Computed values

CdInCrO4 (Imma) by r2SCAN+U -> total magnetic moment per atom 0.00 μB per atom
GeAsS (Pnna), missing Ge atom, Wyckoff position 4c at (0.25, 0, 0.24) by r2SCAN+rVV10 with HSE06 band edges (remark: further charges may be stable) -> unpaired-electron count n_unp at a net charge of +2 0.00, unpaired-electron count n_unp at a net charge of 0 0.00, unpaired-electron count n_unp at a net charge of -1 1, unpaired-electron count n_unp at a net charge of -2 0.00
RhPd3Pt3 (R-3) by r²SCAN -> intraband plasma frequency 4.84 eV, root mean square (RMS) electron velocity on the Fermi surface 3.39 ×10⁵ m/s, λ × ρ_0 8.83 ×10⁻¹⁶ Ω m², ω_p,min 4.82 eV, maximum plasma frequency 4.88 eV, resistivity scaling figure of merit ρλ for the best axis 8.39 ×10⁻¹⁶ Ω m²
HgP2 (P2_1/c) by r²SCAN -> out-of-plane (⊥ ab) electron effective mass m* 0.16 m_0, electron effective mass along the a axis 0.25 m_0, electron mass parallel to the b-axis 0.29 m_0
Y2TiMoO8 (I-4), electron carriers by r2SCAN+SOC -> Seebeck coefficient α for a doping density of 1e+18/cm³ at 900 K -796 μV K⁻¹, Seebeck coefficient α for a doping density of 1e+19/cm³ at 900 K -597 μV K⁻¹, Seebeck coefficient α for a doping density of 1e+20/cm³ at 900 K -399 μV K⁻¹, Seebeck coefficient α for a doping density of 1e+21/cm³ at 900 K -200 μV K⁻¹
BaIrO4 (P-1) by Boltzmann equation in r2SCAN -> fraction of the phonon thermal conductivity carried by interband tunneling at 300 K (r2SCAN BTE) 11.94 %, average relative linewidth ⟨Γ/ω⟩ at 300 K from the r2SCAN phonon Boltzmann equation 3.93 %
TiPt8 (I4/mmm), uniaxially strained by -3% along [110] by GFN1-xTB (tight binding) -> cell volume per atom 16.8 Å³/atom; vs experimental value: unstrained TiPt8 (I4/mmm): volume 14.96 Å³/atom (diffraction)
Sc6P2S3O (P-1) by HSE06 -> electronic density of states near the Fermi level (within about 0.4 eV) 0.295 states/eV per atom
NiPtO4 (Cmmm) by r2SCAN+U -> mean onsite force constant of the nickel atoms 255 N/m, mean onsite force constant of the platinum atoms 740 N/m, mean onsite force constant of the oxygen atoms 253 N/m
ZrN (zirconium(III) nitride) (P6_3/mmc), (10-10) slab by r²SCAN -> work function φ 3.11 eV; vs experimental value: ZrN (Fm-3m): work function 3.9 eV
Zr4In5Ga2 (P2/m) by r²SCAN -> n(Ga 4s) per atom summed over filled states 1.0, occupied Ga 4s band centre relative to E_F -7.27 eV, n(Ga 4p) per atom summed over filled states 2.2, occupied Ga 4p band centre relative to E_F -3.54 eV
sulvanite-type Cu3TaS4 (P-43m) by r²SCAN (remark: signs depend on the cell's orientation) -> piezoelectric coefficient d14 -5.0 pC/N
Ta2IrPd (P4/mmm) by r²SCAN -> bulk resistivity times mean free path along the axis where the product is largest 10.8 ×10⁻¹⁶ Ω m²
LaLuTeO6 (P2_12_12_1) by HSE06 -> computed minimum direct band gap 5.17 eV
Ti5NbO12 (C2/m) by r²SCAN -> computed bandgap energy 0.00 eV
Ba2B4Se13 (P21/c), As on Se's site, site 4e at 0.04 0.15 0.84, in the growth that favours it most by r2SCAN with HSE06 band edges -> formation energy at the VBM for charge state +1 1.06 eV, formation energy at the VBM for charge state 0 1.35 eV, formation energy at the VBM for charge state -1 2.08 eV